Simulation summary

r2SCAN gives monoclinic Ba2AsP5 (space group Cm) a formation energy of -0.78 eV per atom.
As measured, unstrained SiC (24-layer polytype, R3m) has a volume of 10.37 Å³/atom (diffraction). Tersoff (force field) predicts that 4H-carborundum (+1.5% (0001) biaxial strain) has a volume of 10.6 Å³ per atom.
r2SCAN gives B4O5F2 (space group Pna21) a net magnetic moment of 0.00 μB per atom.
r2SCAN predicts that tetragonal Mn5IrSn2 (space group P4/mmm) has a net magnetic moment of 0.00 μB per atom.
r2SCAN predicts that rhombohedral YMg2Rh5Bi2 (space group R-3m) has a formation energy of -0.47 eV per atom.
r2SCAN predicts that LaRhTe (space group P3m1) has a formation energy of -1.27 eV per atom.
PBE0 predicts that orthorhombic barium metasilicate (space group Cmc2_1) has a theoretical band gap of 6.50 eV.
PET-MAD-S 1.6 (machine-learned potential) gives monoclinic InGa2Al3Sb6 (space group Cm) a shear modulus (Hill average) of 25.56 GPa and a Young's modulus (Hill average) of 65.19 GPa.